zinc-blende ZnS in F-43m
functional: r²SCAN
longitudinal sound velocity: 5.53 km s⁻¹
S-wave velocity V_S: 2.94 km s⁻¹
θ_D: 359 K
experiment: longitudinal speed of sound 5.398 km/s (295 K, Voigt-Reuss-Hill average of measured elastic constants), transverse speed of sound 2.56 km/s (sphalerite, mean value for mineral), Debye temperature 339 K (calorimetric, low-temperature heat capacity)

amorphous 34.4B2O3·25.6Al2O3·40SiO2
functional: r²SCAN+rVV10
remark: a learned potential made the glass; the cells have voids
longitudinal sound velocity: 5.43 km s⁻¹
transverse sound speed c_T: 3.20 km s⁻¹

tetragonal TiRh
functional: LDA
longitudinal sound velocity: 5.82 km s⁻¹
S-wave velocity V_S: 2.52 km s⁻¹
θ_D: 351 K
experiment: TiRh (phase not stated): Debye temperature 383 K (calorimetric)

geversite (platinum diantimonide)
functional: rev-vdW-DF2
longitudinal sound velocity: 4.20 km s⁻¹
S-wave velocity V_S: 2.34 km s⁻¹
θ_D: 270 K
experiment: Debye temperature 325 K (single crystal, 300 K, calorimetric, approximate, n-type, n = 2.26e18 cm-3 at 77 K, heat capacity)

a-Si0.57Ba0.27B0.16O0.582N0.712
functional: r²SCAN+rVV10
remark: a learned potential made the glass
longitudinal sound velocity: 5.43 km s⁻¹
transverse sound speed c_T: 2.97 km s⁻¹

a-Si0.75Al0.16B0.09O0.662N0.809
functional: r²SCAN+rVV10
remark: a learned potential made the glass
longitudinal sound velocity: 8.42 km s⁻¹
transverse sound speed c_T: 4.88 km s⁻¹

O3-LiVO2
functional: r²SCAN+U
longitudinal sound velocity: 7.56 km s⁻¹
S-wave velocity V_S: 4.43 km s⁻¹
θ_D: 694 K

Tl2Ba2CaCu2O8 in I4/mmm
functional: PBEsol
longitudinal sound velocity: 4.60 km s⁻¹
S-wave velocity V_S: 2.54 km s⁻¹
θ_D: 344 K
experiment: Debye temperature 254 K (Tl-2212, polycrystal, calorimetric, low-temperature limit, low-temperature specific heat)